Calculated properties

crystal; space group; system; observed; method; remark; result
BiIn2SbTe6; Pm; sheet, 2 layers; -; r²SCAN+D4; -; cleavage energy Ecl 0.26 J m⁻²
HfAgB; Cmcm; -; -; r2SCAN meta-GGA; -; Fermi-level density of states 0.26 per eV per atom
Hf2MnCo3; P6_3/mmc; -; -; r2SCAN meta-GGA; -; "saturation magnetisation μ_0M_s 0.69 T; spin polarization of the density of states at the Fermi level -18 %"
HfZr6In5; P2/m; -; -; r2SCAN meta-GGA; -; "C11 178 GPa; C12 82.4 GPa; C13 35.4 GPa; C22 157 GPa; C23 69.1 GPa; C33 195 GPa"
CsY(BH4)4; I41/a; -; -; r2SCAN meta-GGA; -; "electron mass m* in the basal (ab) plane 2.9 m0; electron mass parallel to the c-axis 1.3 m0"
Pd2Te; Pnma; -; -; r²SCAN+rVV10; -; "mass density 10.04 g/cm^3; signed distance to the hull of all other phases (positive above) 27 meV/atom; E_coh 4.09 eV/atom; DOS(EF) 0.48 per eV per atom"
LiRaVF6; C2; -; -; r²SCAN+U; -; hole effective mass at 12° from [10−1] 28 m0
BaPtBiAs; Cmcm; -; -; r²SCAN+rVV10; -; D(EF) with spin-orbit interaction 0.37 per eV per atom
CrPtF6; P-1; AFM, alternating (010) planes; -; r2SCAN meta-GGA; doubtful: it includes the strain energy of another functional's geometry; E − E(FM start) -1.86 meV per Cr atom
C14 TiCr2; P63/mmc; -; -; r2SCAN meta-GGA; -; "C11 333 GPa; C12 149 GPa; C13 158 GPa; C33 308 GPa; C44 58.1 GPa"
lead zirconate titanate 50/50; R3m; -; -; r2SCAN meta-GGA; has imaginary modes; highest polar LO phonon frequency 802 cm^-1
Dy2V2O7; Fd-3m; -; -; r²SCAN+U and HSE06; -; "band center of the strongest IR absorption 353 cm^-1; intensity of the strongest IR band 5151 km/mol; total infrared intensity 19001 km/mol; highest polar LO phonon frequency 733 cm^-1"
Sc4Pd2CuAg; R-3m; -; -; r2SCAN meta-GGA; -; average interband dielectric loss factor ε″ over the 800–2500 nm band 12
K3AsP2; C2/c; uniaxially strained by -0.8% along [100]; -; vdW-DF; -; atomic volume 34.6 Å^3/atom
Si2BAs; I-42d; -; -; r2SCAN meta-GGA; -; "mean Bader atomic volume of silicon 10.2 Å^3; mean Bader atomic volume of boron 18.1 Å^3; mean Bader atomic volume of arsenic 26.3 Å^3"
Hf3Pt4Bi2Sb2; I-42m; -; -; r2SCAN meta-GGA; -; "NN Pt–Sb separation 2.69 angstrom; NN Hf–Pt separation 2.70 angstrom; NN Pt–Bi separation 2.85 angstrom"
CuHf2S4; Fd-3m; -; -; r2SCAN meta-GGA; -; "spectral reflectance R(λ) at 450 nm 34 %; spectral reflectance R(λ) at 550 nm 35 %; spectral reflectance R(λ) at 633 nm 33 %; spectral reflectance R(λ) at 650 nm 30 %"
Hf4Cu2Zn5; P2/m; -; -; r2SCAN meta-GGA; -; "imaginary part of the interband dielectric function at 0.5 eV 95; imaginary part of the interband dielectric function at 0.75 eV 66; imaginary part of the interband dielectric function at 1 eV 40; imaginary part of the interband dielectric function at 1.25 eV 28; imaginary part of the interband dielectric function at 1.5 eV 25; imaginary part of the interband dielectric function at 2 eV 17"
Fe3O2(PO4)2; P21/c; at 600 K; -; r²SCAN+U; -; "κL along a 1.8 W/(m·K); lattice thermal conductivity κl in the b direction 2.1 W/(m·K); κph ∥ c 1.8 W/(m·K)"
LaFe2PaO8; I-4m2; -; -; r²SCAN+U; -; maximum local spin magnetic moment μ_spin within a sphere 3.78 μ_B
diamond cubic elemental silicon; -; C–Pt complex (CSi–PtSi); -; HSE06 hybrid DFT; -; "magnetic moment (q = 0) 0 μ_B; magnetic moment (q = -1) 1 μ_B"
NH4FeCl3; P1; -; -; r²SCAN+U+rVV10; -; ΔEf -0.87 eV/atom
Y2MgHfO6; P2_1/c; (10-1) face, top layer 2 O, then O; -; r2SCAN meta-GGA; -; "occupied surface-state level above the bulk VBM 0.41 eV; bulk CBM minus lowest unoccupied surface-state energy 0.94 eV; tensile surface stress τ averaged over in-plane directions 2.1 N/m"
Ag2AsHSe4; P1; -; -; r2SCAN meta-GGA; -; "energy above the hull (EAH) 48 meV/atom; E_coh 2.69 eV/atom; mass density 5.36 g/cm^3"
CaPdScO4; C2/c; -; -; r2SCAN meta-GGA; -; "mean net atomic charge of Ca from Bader analysis 1.59 e; mean net atomic charge of Pd from Bader analysis 1.12 e; mean net atomic charge of Sc from Bader analysis 2.09 e; mean net atomic charge of O from Bader analysis -1.20 e"
SrCaIrZn; R3m; -; -; r²SCAN+rVV10; -; "size of the Ca NMR quadrupolar coupling CQ 0.248 MHz; highest Ca NQR frequency 0.053 MHz; Vzz at the Zn nucleus 9.15 ×10²¹ V/m²; asymmetry parameter of the electric field gradient at Zn 0.00; size of the Zn NMR quadrupolar coupling CQ 27.0 MHz; highest Zn NQR frequency 8.10 MHz"
dititanium trioxide; Immm; -; Ti2O3 (corundum, R-3c): density 4.486 g/cm³ (calculated density); r²SCAN+U; -; "energy above the hull (EAH) 0.0 meV/atom; mass density 4.23 g/cm^3"
Ca10Si3O12(SO4)3F2; P-6; -; -; an estimate of Ce³⁺'s light (r²SCAN+U ΔSCF and a learned potential's force constants); -; "estimated Ce³⁺ Stokes shift 0.98 eV; estimated PL linewidth of each Ce(III) doublet component at T = 300 K 396 meV"
ScCrW4; Cm; under 3 GPa; -; r²SCAN+rVV10; -; atomic volume 15.5 Å^3/atom
Sr2Zn2As3; C2/m; neutral missing As atom (VAs), As-rich chemical potentials, position 4i, (x, y, z) = (0.43, 0, 0.38); -; r2SCAN meta-GGA; -; "formation energy before relaxation 2.02 eV; total moment difference (final − initial) 1 μ_B"
Sr3P4; Fdd2; Ge-for-P substitution (GeP), on the 16b lattice site at 0.08, 0.5, 1.0; -; r²SCAN+rVV10 with HSE06 band edges; -; "transition level ε(0/+1) measured from the VBM 0.33 eV; transition level ε(0/+1) measured down from the CBM 1.16 eV; transition level ε(-1/0) measured from the VBM 0.79 eV; transition level ε(-1/0) measured down from the CBM 0.71 eV"
MnNiZn; Imm2; -; -; r2SCAN meta-GGA; metallic, and in good metals electrons carry most of the heat; "bulk/shear modulus ratio 2.45; longitudinal elastic wave velocity (vl) 5.14 km/s; transverse acoustic velocity 2.64 km/s; average acoustic velocity 2.96 km/s; TD 378 K; theoretical minimum κL 1.1 W/(m·K)"